crystal, space group, system, functional, result, expt.
CSe2, P4_2/mnm, external pressure of 2 GPa, rVV10, lowest ω_opt(Γ) (< 0 if imaginary) 47.79 cm⁻¹, -
TaPd2, Immm, -1.5% biaxial strain in the (100) plane, r²SCAN, a-axis lattice constant 2.935 Å; b lattice parameter 3.783 Å; unit-cell edge length c 8.317 Å; density 14.16 g/cm³; average nearest-neighbour interatomic distance 2.754 Å; shortest Ta nearest-neighbour distance 2.761 Å, "TaPd2 (Immm): a = 2.896, b = 3.79, c = 8.397 Å (diffraction, on the paper's own axes)"
Mg4RhAg2, R-3m, -, r²SCAN, bulk modulus 68 GPa, -
FeNi2Pt intermetallic, P4/mmm, -, r2SCAN + spin-orbit coupling, spin-only magnetisation 1.24 T, -
MgSc2Se4 spinel, -, -, "full matrix elements in PBEsol, on HSE06's bands", full-matrix-element hole mobility 41 cm²/Vs, -
CuHgIS, Pna2_1, -, PBEsol, ΔHf -0.3 eV atom⁻¹, -
CO5Sr3, I4/mcm, CB electrons, HSE06 + spin-orbit coupling, highest power factor normalised by the relaxation time at room temperature 29 ×10¹⁰ W/(m K² s); highest power factor normalised by the relaxation time at 600 K 48 ×10¹⁰ W/(m K² s); highest power factor normalised by the relaxation time at 900 K 54 ×10¹⁰ W/(m K² s), -
MgO5Se2, Pbcn, -, the Bethe-Salpeter equation (on r2SCAN's bands), "BSE binding energy of the lowest singlet exciton 0.842 eV; first bright exciton energy above S1 101 meV; energy of the first non-dark singlet exciton relative to the lowest singlet 101 meV; total oscillator strength density of the lowest-lying bright exciton 1.26 per nm³; oscillator strength f of the lowest-energy bright exciton, maximized over light polarization 3.8 per nm³; ΔEST 369.1 meV", -